DFT results

Compound; Space group; System; Theory; Result; measured
TaW2N3; R32, #155; -; PBEsol; "C33 780.8 GPa; C44 171.8 GPa; VRH Poisson's ratio 0.274; aggregate compressional wave velocity VP 6.487 km/s; transverse elastic wave velocity in the polycrystal 3.622 km/s; Debye characteristic temperature from elastic data 552.2 K"; -
NbWMoSe6; P3m1, #156; on the lattice of NbWMoS6; rVV10; "C33 150.3 GPa; C44 42.00 GPa; VRH Poisson's ratio 0.278"; -
TiFe; Pm-3m, #221; -; vdW-DF2; "C33 344 GPa; C44 68.3 GPa; C66 68.3 GPa"; C44 = 74.9 GPa (B2 (CsCl type), ultrasonic resonance and velocity)
Ruddlesden-Popper Ba2SnO4; I4/mmm, #139; -; PBEsol; "C33 204.6 GPa; C44 42.92 GPa; VRH Poisson's ratio 0.287; aggregate compressional wave velocity VP 5.226 km/s; transverse elastic wave velocity in the polycrystal 2.858 km/s; Debye characteristic temperature from elastic data 374.9 K"; -